| Element | Ionization potential (kJ/mol) |
|---|---|
| scandium (Sc) | 633 |
| titanium (Ti) | 659 |